Calculated properties

At the HSE level, the Hf_Ti defect in Ti2ZnN MAX phase (1 out of 16) shows a substitution energy E_sub of 0.43 eV. At the r²SCAN+rVV10 with HSE06 band edges level, the Cd_Cs defect in orthorhombic CsYCdSe3 (Cmcm, #63) (under the most favorable growth conditions for the defect) shows a midgap formation energy of 1.68 eV. At the r²SCAN level, La2Pd8As (Amm2) (remark: metallic, and in good metals electrons carry most of the heat) shows a bulk/shear modulus ratio of 3.35, a longitudinal sound velocity of 4.27 km/s, a transverse speed of sound of 1.97 km/s, a vm of 2.22 km/s, a θD of 248 K and a theoretical minimum κL of 0.64 W/(m K). At the GGA-PBEsol level, orthorhombic CsAuCdTe2 (Cmme, #67) shows a compression modulus of 17 GPa. According to HSE06+SOC, GaSb/Al0.25Ga0.75As0.25Sb0.75 on GaSb(001) has a conduction band lineup (Al0.25Ga0.75As0.25Sb0.75 measured from GaSb) of -0.060 eV, a valence band lineup (GaSb measured from Al0.25Ga0.75As0.25Sb0.75) of 0.162 eV, a calculated Eg(GaSb) of 0.589 eV and a calculated Eg(Al0.25Ga0.75As0.25Sb0.75) of 0.691 eV. At the r²SCAN level, ScZr2Zn9 (R-3m) (remark: metallic, and in good metals electrons carry most of the heat) shows a bulk/shear modulus ratio of 1.84, a longitudinal sound velocity of 5.09 km/s, a transverse speed of sound of 2.86 km/s, a vm of 3.18 km/s, a θD of 375 K and a theoretical minimum κL of 0.94 W/(m K). According to r²SCAN, Ba3Ta2N5F2 (I4/mmm) has a spectral width of the indefinite-permittivity range of 0.51 eV and a mean imaginary dielectric constant ε₂ due to interband transitions at wavelengths of 800 to 2500 nm of 0.34. According to r²SCAN+rVV10, a-HfAlSrOx (Hf:Al:Sr = 54:23:23) (remark: a learned potential made the glass) has a density ρ of 6.93 g/cm3. Experiment gives bulk SnI2 (C2/m) a band gap of 2.4 eV. According to HSE, a two-dimensional crystal of monoclinic SnI2 (C2/m, #12) (N = 2 layers) has a calculated Eg of 2.60 eV. Experiment gives MgSiP2 (I-42d) a volume of 20.65 Å³/atom (diffraction). According to PET-MAD-S 1.6 (machine-learned potential), chalcopyrite MgSiP2 (I-42d, #122) has a volume per atom of 21.0 Å³/atom. According to GGA-PBEsol, CdZnSn2Sb4 (I-4) (at 4.5 GPa) has a softest optical mode frequency at q = 0 (negative if unstable) of 18.10 cm^-1. At the r²SCAN+U+rVV10 level, TlMnPuBr6 (P-31c) shows a volume per atom of 34.5 Å³/atom. At the r²SCAN level, In4P3Sb (R3m) shows a softest optical mode frequency at q = 0 (negative if unstable) of 33.22 cm^-1. Experiment gives La2Ti2O7 (P21) a = 7.809, b = 5.546, c = 13.014 Å (powder diffraction, on the paper's own axes). At the revPBE level, La2Ti2O7 (P21) shows a lattice parameter a of 7.787 angstrom, a b-axis length of 5.705 angstrom, a unit-cell parameter c of 13.440 angstrom and an angle β between lattice vectors a and c of 98.30 deg. According to r²SCAN, Cu3Au12Al (P4/mmm) has an Al-site Vzz of -0.07 ×10²¹ V/m², a (Vxx − Vyy)/Vzz at the Al site of 0.00, an absolute value of the nuclear quadrupole coupling constant of aluminum of 0.236 MHz and a highest nuclear quadrupole resonance frequency of aluminum of 0.071 MHz. At the r²SCAN+rVV10 level, Ba3Pd (Cmcm) shows a Ba–Pd nearest-neighbor distance of 3.11 angstrom. According to r²SCAN, monoclinic BaTiO3 (P2_1/m, #11) has an average on-site harmonic force constant for barium of 99 N/m, an average on-site harmonic force constant for titanium of 507 N/m and an average on-site harmonic force constant for oxygen of 198 N/m. According to vdW-DF-cx, monoclinic KOsOBr4 (C2/m, #12) (uniaxial strain ∥ [001]: -1.6%) has a DOS within ~0.2 eV of EF of 0.899 states/eV per atom. According to r²SCAN, hexagonal SmMgPd (P-62m, #189) has a Sm 5d projected DOS at the Fermi level (states/eV per Sm atom) of 1.31 and a Pd 4d projected DOS at the Fermi level (states/eV per Pd atom) of 0.15. At the r²SCAN level, the Cl_O defect in a-SiNO (atomic ratio Si:N:O = 40:40:20) (⟨…⟩ over sites) (remark: the same calculation in HSE06 failed its lab check in oxides; a learned potential made the glass) shows a trap level Et − Ev (+/0) of 2.22 eV, a trap level Et − Ev (0/-) of 2.10 eV and a trap level Et − Ev (+/-) of 2.16 eV. According to r²SCAN, La3Fe (P-1) has a worst-axis ρ0λ of 39.4 ×10⁻¹⁶ Ω m². According to r²SCAN, RuO2 (Pa-3) has a magnetic moment per atom of 0.00 μ_B/atom. According to r²SCAN shifted to the HSE06 gap, CsK3Mg2Sn2 (Pm) has a calculated offset of the absorption onset above the band gap of 0.36 eV, an optical absorption edge at 10 μm⁻¹ (direct transitions only) of 1.47 eV, an α at 589 nm (direct transitions only) of 57 per μm and an ideal solar conversion efficiency of a 0.5 micron thick PV cell without phonon-assisted absorption of 10.1 %. At the MACE-MPA-0 (machine-learned potential) level, the Zn_Co defect (site 1 of 2) in G-phase Ti6Co7Al16 (1 out of 7) shows a substitution energy E_sub of 1.86 eV. At the r²SCAN level, CaZrZn2 (P4/mmm) shows an enthalpy of formation of -0.24 eV per atom. According to r²SCAN, Y3Co2Pt (P4/mmm) has a shear modulus μ of 50.2 GPa, a tensile modulus of 127 GPa, a Poisson ratio (ν) of 0.26, a density ρ of 8.00 g/cm3, a B of 89.6 GPa and a universal anisotropy factor AU of 0.05. According to r²SCAN+rVV10, K2TiS3 (C2/c) (remark: without LO-TO splitting) has a highest optical phonon frequency at Γ of 479 cm^-1. At the r²SCAN+U level, monoclinic ZnVSi2O6 (C2/c, #15) shows a magnetic moment per atom of 0.00 μ_B/atom. At the r²SCAN+rVV10 level, ZrBi2 (Pnnm) shows a volume per atom of 26.9 Å³/atom. At the HSE level, tetragonal Pt5Au (P4/mmm, #123) (under 15 GPa) shows a calculated Eg of 0.00 eV. According to r²SCAN+rVV10 shifted to the HSE06 gap, orthorhombic Cs2CaI3Br (Immm, #71) has an optical absorption edge at 1 μm⁻¹ (direct transitions only) of 5.30 eV, a calculated offset of the absorption onset above the band gap of 0.22 eV, an optical absorption edge at 10 μm⁻¹ (direct transitions only) of 5.54 eV, an α at 589 nm (direct transitions only) of 0.00 per μm and an ideal solar conversion efficiency of a 0.5 micron thick PV cell without phonon-assisted absorption of 0.0 %. According to r²SCAN, monoclinic ScV3O9 (C2/c, #15) has a Fröhlich coupling constant α for electrons of 3.27, a conduction-band polaron binding energy of 268 meV, an electron polaron effective mass of 3.7 m₀ and an average ħω_LO of 78 meV.